First-principles data

CrNi₂Rh (space group P4/mmm) / DFT-r2SCAN / V/N 12 Å^3/atom
Br₁₂Cs₄LiMn₃ (space group Im3̄m) / r2SCAN+U+rVV10 / mean atoms-in-molecules (AIM) charge on Cs 0.85 e / mean atoms-in-molecules (AIM) charge on Li 0.92 e / mean atoms-in-molecules (AIM) charge on Mn 1.39 e / mean atoms-in-molecules (AIM) charge on Br -0.71 e
AgAlSe₂ (space group P3m1), -1.5% (0001) biaxial strain / B3PW91 / calculated bandgap energy 2.0 eV; vs experiment: unstrained AgAlSe2 (I-42d): band gap 2.5 eV
boron silicon aluminum oxynitride glass (Si/(B+Si+Al) = 0.33, Al/(B+Si+Al) = 0.32, N/(N+O) = 0.38) / r2SCAN with HSE06's shift (remark: a learned potential made the glass) / calculated Tauc band gap 5.465 eV / refractive index n at λ = 633 nm 1.706
Ni3P-type GeTa₃, T = 600 K / DFT-r2SCAN / ω at 50% κph accumulation 43 cm⁻¹ / ω at 90% κph accumulation 94 cm⁻¹
F₆Tl₃V (space group R3̄m) / r2SCAN+U shifted to the HSE06 gap / no(589 nm) 1.76 / real part of the refractive index for E ∥ c at 589 nm 1.74
VMo2AlN4 (space group P3m1) / r2SCAN+SOC / calculated bandgap energy 0.0 eV
ZrCuGa (space group Pnma), (010) surface, 4.1 Å film / r2SCAN+rVV10 / workfunction 4.4 eV
Ba₂GaGe₂K₂ (space group R3̄m) / DFT-r2SCAN / V/N 38 Å^3/atom
Ba₂F₂Se₂Zn (space group P4̄m2) / DFT-r2SCAN / EFG Vzz (Ba) -3.03 ×10²¹ V/m² / η of the EFG at Ba 0.16 / magnitude of CQ(Ba) 17.3 MHz / highest Ba NQR frequency 8.68 MHz / EFG Vzz (Zn) 1.79 ×10²¹ V/m² / η of the EFG at Zn 0.00
HfSe₆TiZr (space group P312), pressure: 1.5 GPa / r2SCAN+SOC / average DOS within approximately ±0.2 eV of the Fermi level 0.096 states/eV per atom
hafnium aluminum oxynitride glass (Al/(Hf+Al) = 0.43, N/(N+O) = 0.22) / r2SCAN+rVV10 (remark: a learned potential made the glass) / optical dielectric constant 4.37 / static relative permittivity 18.4